Task: estimate the r²SCAN result for CaNi3 (R-3m).
Answer: distance to the convex hull 0.0 meV per atom, E_coh per atom 4.13 eV per atom, DOS at the Fermi level 0.69 per eV per atom, γ_bare 6.48 mJ/(mol K²) and density 6.33 g/cc
Experiment gives it a Sommerfeld coefficient of 36.28 mJ/(mol K²) (with spin fluctuations fitted by a separate term, at a low temperature, by heat-pulse relaxation calorimetry, on a single crystal).

Task: estimate the r²SCAN result for tetragonal V-Ru-Zn compound V2Ru3Zn (P4/mmm, #123).
Answer: distance to the convex hull 0.0 meV per atom, E_coh per atom 5.32 eV per atom, DOS at the Fermi level 0.56 per eV per atom, γ_bare 7.98 mJ/(mol K²) and density 9.74 g/cc

Q: What does r²SCAN give for orthorhombic V-Rh compound VRh3 (Pmmn, #59)?
A: The distance to the convex hull is 43 meV per atom, the E_coh per atom is 5.63 eV per atom, the DOS at the Fermi level is 0.85 per eV per atom, the γ_bare is 8.00 mJ/(mol K²) and the density is 11.1 g/cc.

Task: estimate the r²SCAN result for cubic Sc6Mg2CO (Fm-3m, #225).
Answer: distance to the convex hull 0.0 meV per atom, E_coh per atom 4.69 eV per atom, DOS at the Fermi level 0.77 per eV per atom, γ_bare 18.2 mJ/(mol K²) and density 3.05 g/cc

Task: estimate the r²SCAN+rVV10 result for tetragonal Sr2Eu2SbAsO (I4mm, #107).
Answer: distance to the convex hull 3 meV per atom, E_coh per atom 4.37 eV per atom, DOS at the Fermi level 0.07 per eV per atom, γ_bare 1.26 mJ/(mol K²), density 5.91 g/cc and heat of formation with spin-orbit effects included -1.891 eV per atom

Q: What does r²SCAN give for TaCoSi (Pnma)?
A: The distance to the convex hull is 0.0 meV per atom, the E_coh per atom is 6.46 eV per atom, the DOS at the Fermi level is 0.22 per eV per atom, the γ_bare is 1.53 mJ/(mol K²), the density is 11.38 g/cc and the heat of formation with spin-orbit effects included is -0.677 eV per atom.

Q: What does r²SCAN give for monoclinic zirconium ruthenium silicide (Zr3Ru2Si4) (C2/m, #12)?
A: The distance to the convex hull is 76 meV per atom, the E_coh per atom is 6.25 eV per atom, the DOS at the Fermi level is 0.43 per eV per atom, the γ_bare is 9.18 mJ/(mol K²) and the density is 6.61 g/cc.

Task: estimate the r²SCAN result for tetragonal Pd-Cu-Bi compound Pd5Cu2Bi (I4/mmm, #139).
Answer: distance to the convex hull 0.0 meV per atom, E_coh per atom 4.01 eV per atom, DOS at the Fermi level 0.55 per eV per atom, γ_bare 10.40 mJ/(mol K²), density 11.89 g/cc and heat of formation with spin-orbit effects included -0.161 eV per atom

Task: estimate the r²SCAN result for monoclinic Cu-In compound Cu11In9 (P2/m, #10).
Answer: distance to the convex hull 9 meV per atom, E_coh per atom 3.27 eV per atom, DOS at the Fermi level 0.22 per eV per atom, γ_bare 10.2 mJ/(mol K²) and density 8.65 g/cc
Experimentally, Cu11In9 (CuAl type, C2/m) has a density of 8.61 g/cm³ (single crystal, X-ray density, X-ray diffraction).

Q: What does r²SCAN give for orthorhombic Pt-Cu compound Pt5Cu (Cmmm, #65)?
A: The distance to the convex hull is 6 meV per atom, the E_coh per atom is 5.48 eV per atom, the DOS at the Fermi level is 0.89 per eV per atom, the γ_bare is 12.66 mJ/(mol K²), the density is 19.55 g/cc and the heat of formation with spin-orbit effects included is -0.088 eV per atom.

Q: What does r²SCAN give for trigonal Mg-Au-Zn compound Mg6Au10Zn (P-31m, #162)?
A: The distance to the convex hull is 75 meV per atom, the E_coh per atom is 3.13 eV per atom, the DOS at the Fermi level is 0.33 per eV per atom, the γ_bare is 13.3 mJ/(mol K²), the density is 12.04 g/cc and the heat of formation with spin-orbit effects included is -0.425 eV per atom.

Q: What does r²SCAN give for rhombohedral Ce-Co-Al compound Ce2Co15Al2 (R-3m, #166)?
A: The distance to the convex hull is 44 meV per atom, the E_coh per atom is 4.64 eV per atom, the DOS at the Fermi level is 0.74 per eV per atom, the γ_bare is 33.4 mJ/(mol K²) and the density is 8.19 g/cc.

Q: What does r²SCAN give for orthorhombic Ti-Cu-Zn compound TiCu2Zn2 (Immm, #71)?
A: The distance to the convex hull is 83 meV per atom, the E_coh per atom is 3.19 eV per atom, the DOS at the Fermi level is 0.46 per eV per atom, the γ_bare is 5.45 mJ/(mol K²) and the density is 7.51 g/cc.

Task: estimate the r²SCAN result for Tc3Pt (P63/mmc).
Answer: distance to the convex hull 0.0 meV per atom, E_coh per atom 6.42 eV per atom, DOS at the Fermi level 0.34 per eV per atom, γ_bare 3.24 mJ/(mol K²), density 14.13 g/cc and heat of formation with spin-orbit effects included -0.305 eV per atom

Q: What does r²SCAN give for CeIr3B2 (P6/mmm)?
A: The distance to the convex hull is 5 meV per atom, the E_coh per atom is 7.04 eV per atom, the DOS at the Fermi level is 0.36 per eV per atom, the γ_bare is 5.10 mJ/(mol K²), the density is 15.04 g/cc and the heat of formation with spin-orbit effects included is -0.732 eV per atom.
In experiments on CeIr3B2 (phase not stated), the Sommerfeld coefficient is 43.98 mJ/(mol K²) (low-temperature specific heat).

Task: estimate the r²SCAN result for LaCo2Ga5 (Immm).
Answer: distance to the convex hull 25 meV per atom, E_coh per atom 3.86 eV per atom, DOS at the Fermi level 0.49 per eV per atom, γ_bare 9.28 mJ/(mol K²) and density 7.48 g/cc

Task: estimate the r²SCAN+rVV10 result for monoclinic La4SbPSe2 (P2/m, #10).
Answer: distance to the convex hull 32 meV per atom, E_coh per atom 5.57 eV per atom, DOS at the Fermi level 0.41 per eV per atom, γ_bare 7.76 mJ/(mol K²), density 6.06 g/cc and heat of formation with spin-orbit effects included -1.992 eV per atom

Task: estimate the r²SCAN result for rhombohedral Sc-Mg-Cu-Ag compound Sc4MgCu2Ag (R-3m, #166).
Answer: distance to the convex hull 59 meV per atom, E_coh per atom 3.72 eV per atom, DOS at the Fermi level 0.81 per eV per atom, γ_bare 15.28 mJ/(mol K²) and density 4.77 g/cc

Q: What does r²SCAN give for cubic Th-Os compound ThOs2 (Fd-3m, #227)?
A: The distance to the convex hull is 9 meV per atom, the E_coh per atom is 7.64 eV per atom, the DOS at the Fermi level is 0.77 per eV per atom, the γ_bare is 5.40 mJ/(mol K²), the density is 17.87 g/cc and the heat of formation with spin-orbit effects included is -0.291 eV per atom.

Q: What does r²SCAN+U+rVV10 give for CoVI6 (C2/m)?
A: The distance to the convex hull is 92 meV per atom, the DOS at the Fermi level is 0.76 per eV per atom, the γ_bare is 14.32 mJ/(mol K²), the density is 5.30 g/cc and the heat of formation with spin-orbit effects included is -0.309 eV per atom.

Q: What does r²SCAN give for trigonal Ba-La-In-Sn compound BaLaIn2Sn2 (P-3m1, #164)?
A: The distance to the convex hull is 33 meV per atom, the E_coh per atom is 3.58 eV per atom, the DOS at the Fermi level is 0.38 per eV per atom, the γ_bare is 5.40 mJ/(mol K²), the density is 6.21 g/cc and the heat of formation with spin-orbit effects included is -0.702 eV per atom.

Q: What does r²SCAN give for tetragonal cobalt copper antimonide (CoCuSb) (P4/nmm, #129)?
A: The distance to the convex hull is 126 meV per atom, the E_coh per atom is 3.66 eV per atom, the DOS at the Fermi level is 0.35 per eV per atom, the γ_bare is 2.46 mJ/(mol K²), the density is 8.67 g/cc and the heat of formation with spin-orbit effects included is 0.066 eV per atom.

Task: estimate the r²SCAN result for tetragonal barium indium gallium germanide (Ba2In4Ga3Ge) (P-4m2, #115).
Answer: distance to the convex hull 40 meV per atom, E_coh per atom 3.07 eV per atom, DOS at the Fermi level 0.22 per eV per atom, γ_bare 5.1 mJ/(mol K²) and density 6.37 g/cc

Q: What does r²SCAN give for hexagonal Co6Si2B (P-62m, #189)?
A: The distance to the convex hull is 44 meV per atom, the E_coh per atom is 5.11 eV per atom, the DOS at the Fermi level is 0.49 per eV per atom, the γ_bare is 10.53 mJ/(mol K²) and the density is 7.73 g/cc.